Calculated properties

CsLiBe2I3BrCl2 (space group P1) was studied in r2SCAN+rVV10, where its atomic volume equals 30.5 Å3/atom. Within DFT-LDA, RbO2Cl (space group #63) is found to have an atomic volume of 18.2 Å3/atom. Within r2SCAN meta-GGA, LiPbSbS3 (space group #11) is found to have an atomic volume of 23.9 Å3/atom. NaPbIn2Br6 (space group #146) was studied in r2SCAN+rVV10, where its atomic volume equals 33.9 Å3/atom. Within r2SCAN+rVV10, GaGeI (space group #63) is found to have an atomic volume of 29.9 Å3/atom. In5P3Sb2 (space group #44) was studied in r2SCAN meta-GGA, where its atomic volume equals 29.2 Å3/atom. CsRb2IrH6 (space group #225) was studied in r2SCAN meta-GGA, where its atomic volume equals 17.4 Å3/atom. Experiment gives LaMnO3 (Pnma) a volume of 12.24 Å³/atom (diffraction). LaMnO3 (lanthanum manganite) (space group #194) was studied in r2SCAN+U, where its atomic volume equals 14.3 Å3/atom. Within r2SCAN meta-GGA, PtIr2O6 (space group #166) is found to have an atomic volume of 12.2 Å3/atom. Within DFT (PBEsol), TaPtCuAl (space group F-43m) is found to have an atomic volume of 14.8 Å3/atom. YAgBr4 (space group #12) was studied in r2SCAN+rVV10, where its atomic volume equals 30.2 Å3/atom. Within r2SCAN+rVV10, SnTiS2Se2 (space group #156) is found to have an atomic volume of 23.0 Å3/atom. C8H5NOS2 (space group #33) was studied in r2SCAN+rVV10, where its atomic volume equals 11.4 Å3/atom. Rh2SnSi (space group #59) was studied in r2SCAN meta-GGA, where its atomic volume equals 16.4 Å3/atom. AgHgTeCl (space group #55) was studied in r2SCAN+rVV10, where its atomic volume equals 27.9 Å3/atom. Within MACE-MPA-0 (machine-learned potential), ScHfCu4Ga2 (space group #123) is found to have an atomic volume of 15.3 Å3/atom. NaY2S3 (space group P63/mmc) was studied in r2SCAN meta-GGA, where its atomic volume equals 22.3 Å3/atom. Within DFT-LDA, SiSn (space group #187) (pressurized to 1 GPa) is found to have an atomic volume of 25.8 Å3/atom. Tl3Ce2NpSe6 (space group C2/m) was studied in r2SCAN+rVV10, where its atomic volume equals 30.7 Å3/atom. As measured, Zn (P63/mmc) has a volume of 15.21 Å³/atom (diffraction). Within r2SCAN+rVV10, fcc zinc is found to have an atomic volume of 14.1 Å3/atom. Ni2IrSe6 (space group #12) was studied in r2SCAN+rVV10, where its atomic volume equals 18.7 Å3/atom. In the lab, TiH2 (Fm-3m) shows a volume of 7.25 Å³/atom (diffraction). Within r2SCAN meta-GGA, δ-titanium hydride (space group #225) is found to have an atomic volume of 7.1 Å3/atom. Tl3HgCd2F9 (space group P-3m1) was studied in r2SCAN meta-GGA, where its atomic volume equals 17.6 Å3/atom. Within vdW-DF2, In2PbBr6 (space group #146) is found to have an atomic volume of 39.5 Å3/atom.